DFT results

We ran HSE06 with spin–orbit coupling on n-type conduction in Sc₂Pt₃Si₂ [Pbam, orthorhombic] and found that its S at carrier concentration 1e+18 cm⁻³ and T = 300 K is 16 uV/K, its S at carrier concentration 1e+19 cm⁻³ and T = 300 K is 16 uV/K, its S at carrier concentration 1e+20 cm⁻³ and T = 300 K is 15 uV/K and its S at carrier concentration 1e+21 cm⁻³ and T = 300 K is -9 uV/K.
When ScRuCu₂ [P4/mmm, tetragonal] is calculated with r²SCAN, the dip position in the reflection spectrum is 400 nm and the R at the reflectance dip is 57 %.
When Nb₃Mo [Fm3̄m, cubic] is calculated with LDA, the density of states N(E) averaged over approximately EF ± 0.4 eV is 1.114 states/eV per atom.
When Cu₂ZnSiSe₄ (copper zinc silicon selenide) [Pmn2₁, orthorhombic] (300 K) is calculated with r²SCAN, the lattice thermal conductivity (kL) is 4.9 W m⁻¹ K⁻¹, the κL (isotopically pure) is 4.9 W m⁻¹ K⁻¹, the κ_lat (grain size 100 nm) is 2.1 W m⁻¹ K⁻¹, the phonon thermal diffusivity is 2.7 mm²/s, the isochoric volumetric heat capacity is 1.82 MJ/(m³ K) and the heat-capacity-weighted anharmonic phonon linewidth as a percentage of frequency is 2.1.
We ran HSE06+D3 on Ga₂TeSe [P6₃mc, hexagonal] and found that its calculated Eg is 1.05 eV. In experiments on GaTe0.5Se0.5 (alloy, monoclinic, C2/m), the band gap is 1.8 eV (nanostructure, photoluminescence).
When Na₂AgCl₃ [Immm, orthorhombic] (ε_biax = -1% in the (001) plane) is calculated with r2SCAN+rVV10, the elastic strain energy is 0.756 meV per atom and the avg. in-plane stress (+ = tension) is -0.572 GPa.
When Ga₂GeTe [I4̄2d, tetragonal] is calculated with r²SCAN, the κ_lat along the a axis at room temperature from the phonon Boltzmann equation in r2SCAN is 10.12 W m⁻¹ K⁻¹, the component of the lattice thermal conductivity tensor along b at room temperature (DFT-r2SCAN, BTE) is 10.12 W m⁻¹ K⁻¹, the κL along c at room temperature (r2SCAN-BTE) is 9.20 W m⁻¹ K⁻¹, the mean free path above which phonons carry half of the heat at room temperature (Boltzmann transport, r²SCAN) is 91.9 nm, the lattice contribution to the thermal conductivity at room temperature (directional average, single isotope per element, r2SCAN + BTE) is 10.10 W m⁻¹ K⁻¹ and the Γ_4ph/Γ_total of heat-carrying phonons at room temperature (r2SCAN, BTE) is 10.0 %.
When a native titanium interstitial (Tiᵢ) in TiGeO₄ [Cmmm, orthorhombic] (under the most favorable growth conditions for the defect) is calculated with r2SCAN with HSE06 band edges (remark: further charges may be stable), the ΔEf(q = +4) with the Fermi energy at the VBM is -6.68 eV.
We ran r²SCAN on the (1 0 1̄) facet of Cu₂InAlSeS₃ [P1, triclinic] (top layer Cu, then Se, from the bulk band edges) and found that its surface IP is 5.07 eV.
When the (1 1 6) facet of Ga₂BiSb [I4̄2d, tetragonal] is calculated with r2SCAN+rVV10, the surface energy σ is 0.65 J/m^2.
We ran r2SCAN+rVV10 on Ge₂O₃ [R3̄, rhombohedral] and found that its electron effective mass is 1.20 m_e.
When Li₂AuTaTe₄ [Pma2, orthorhombic] is calculated with r²SCAN, the volume per atom is 34.0 Å3/atom.
When Sr on La's site in Sr2LaGaO5 [Fmmm] (in the growth that favours it most) is calculated with r2SCAN with HSE06 band edges, the ΔEf(q = -1) with the Fermi energy at the VBM is 1.37 eV.
When the Fm3̄m Ar (100)/F4̄3m GaAs (100) interface is calculated with r2SCAN+rVV10 with HSE06 band edges, the valence band offset of the film with respect to the substrate is -6.18 eV and the conduction band offset of the film with respect to the substrate is 2.92 eV.
We ran r2SCAN+DMFT at 600 K with a fixed double counting, paramagnetic on CuAl2-type iron digermanide (double counting: fixed, kelvin: 600) and found that its calculated paramagnetic-phase band gap from dynamical mean-field theory is 0.0 eV and its largest long-lived local moment of the paramagnet along a single axis from dynamical mean-field theory is 0.92 Bohr magnetons. In the lab, FeGe2 (I4/mcm) shows a band gap of 0 eV (metallic, no gap).
When C₆H₇N₃OS [P1̄, triclinic] is calculated with r2SCAN+rVV10, the number of electrons in occupied 2p states per C atom is 2.5, the occupied C 2p band center relative to the valence band maximum is -5.62 eV, the number of electrons in occupied 1s states per H atom is 0.5, the occupied H 1s band center relative to the valence band maximum is -6.99 eV, the number of electrons in occupied 2p states per O atom is 4.7 and the occupied O 2p band center relative to the valence band maximum is -3.55 eV.
We ran r²SCAN on the (1 0 0) facet of In₃(PO₄)₂ [I4̄3d, cubic] (top layer half a layer of O, then P, 2 O, 3 In, 2 O, P, 4 O and P, from the bulk band edges) and found that its conduction band minimum below the vacuum level is 3.49 eV.
When Sr₃SnN [C2/m, monoclinic] is calculated with r2SCAN with spin–orbit coupling, the VB spin splitting is 0.00 meV, the linear-in-k valence-band spin-splitting parameter is 0.00 eV Å, the magnitude of the conduction-band spin splitting is 0.00 meV and the SOC-induced spin-splitting parameter α (conduction band) is 0.00 eV Å.
When Pmc2₁ ScAlN₂ (100) [wurtzite (11-20)] on Pnma Ca₂Si (100) is calculated with r2SCAN+rVV10, the separation work is 0.935 J/m^2, the minimum atom–atom distance between film and substrate is 2.28 Å and the interface dipole is 0.925 eV.
When Y2PdZn [Fm-3m] is calculated with r²SCAN, the modulus of rigidity is 32.3 GPa, the Young's modulus E is 85.5 GPa, the negative ratio of transverse to axial strain is 0.32, the calculated density is 6.60 g/cm³, the bulk modulus (K) is 80.5 GPa and the elastic anisotropy (universal index) is 0.00.
We ran r²SCAN on SrNi2Al5 [Immm] and found that its DOS at the Fermi level is 0.31 per eV per atom.
We ran r²SCAN on orthorhombic cobalt monophosphide and found that its absorption cross section per particle volume (C_abs/V) for a small sphere immersed in water, 400 to 700 nm is 13 μm²/μm³ and its absorption cross section per particle volume (C_abs/V) for a small sphere immersed in water, 700 to 1350 nm is 4.9 μm²/μm³.
We ran PBEsol on Pt₈SnGe [C2/m, monoclinic] and found that its density of states N(E) averaged over approximately EF ± 0.2 eV is 0.530 states/eV per atom, its VRH shear modulus G is 57.01 GPa, its polycrystalline Young's modulus (Hill) is 156.7 GPa, its Hill-averaged Poisson ratio is 0.375, its longitudinal wave velocity of the polycrystalline aggregate is 4.052 km s⁻¹ and its polycrystalline transverse sound velocity is 1.813 km s⁻¹.
We ran r2SCAN+rVV10 shifted to the HSE06 gap on CsAcTiS₄ [P2₁/m, monoclinic] and found that its long-wavelength index of refraction is 2.19, its optical permittivity ε_opt is 4.81, its 589 nm refractive index is 2.31, its zero-frequency electronic birefringence Δn(0) is 0.099, its refractive-index anisotropy at 589 nm is 0.125 and its Vd is 13.